DFT results

Crystal  Symmetry  Case  experimental value  Method  Remark  Result
pyrite-type palladium dinitride  Pa3̄, #205  -  -  r2SCAN  -  formation energy 0.42 eV per atom
Hf₆FeSb₂  P6̄2m, #189  -  -  r2SCAN  -  Hf 5d partial density of states at the Fermi level per eV per Hf atom 0.61; Fe 3d partial density of states at the Fermi level per eV per Fe atom 0.75; Sb 5s partial density of states at the Fermi level per eV per Sb atom 0.004; Sb 5p partial density of states at the Fermi level per eV per Sb atom 0.049
Cu3Ag  Pmma  -  -  r2SCAN  -  ε′(633 nm) -11; optical dielectric constant (imaginary part, 633 nm) 6.2
FeB-type ZrGe (010)/orthorhombic Si₂N₂O (110) stack  -  -  -  r2SCAN+rVV10  this method failed a lab check: work of separation  ideal work of separation 1.92 J/m2
Li3Ti2V2O8  C2/m  -  -  HSE06  -  calculated E_gap 0.97 eV
thallic phosphate  I4̄, #82  -  -  SevenNet-0 (machine-learned potential)  doubtful: it relaxed to a cell whose proportions differ from the given one's by over 8%  lowest q = 0 optical phonon frequency ν_opt (minus sign if imaginary) 86.35 cm⁻¹
Mg₂MnPd₈  C2/m, #12  -  -  r2SCAN  -  V/N 15.2 Å3/atom
Ag2B2SeS3  C2  neutral S vacancy, site 4c at 0.26 0.22 0.35, S-rich  -  r2SCAN  ends as Ag on S's site beside a vacancy of Ag  energy of formation with atoms fixed at their unrelaxed positions 4.18 eV; total magnetic moment change ΔM 0.0 Bohr magnetons
TiAgB (0001)  P3̄m1, #164  -  -  r2SCAN  -  surface energy γ 0.87 J/m2
PdB₂O₄  I4̄2d, #122  -  -  r2SCAN  -  largest linear electro-optic coefficient 0.09 pm/V; maximum electro-optic figure of merit n³r 0.79 pm/V; maximum electro-optic figure of merit n³r/ε (ε along the field) 0.12 pm/V
2H-molybdenum(IV) telluride  -  -  thermal conductivity 19 W/(m K) (single crystal, in the basal plane, 300 K, beam-offset TDTR)  r2SCAN+rVV10  -  lowest q = 0 optical phonon frequency ν_opt (minus sign if imaginary) 23.74 cm⁻¹; average lattice thermal conductivity at 300 K 18.66 W/m-K; κ_ph(300 K) perpendicular to the c axis 26.86 W/m-K; Tr(κ_L)/3 at 300 K with zero isotopic mass variance 19.99 W/m-K
Li₅AmO₅  C2/m, #12  -  -  HSE06  -  calculated smallest direct gap 3.24 eV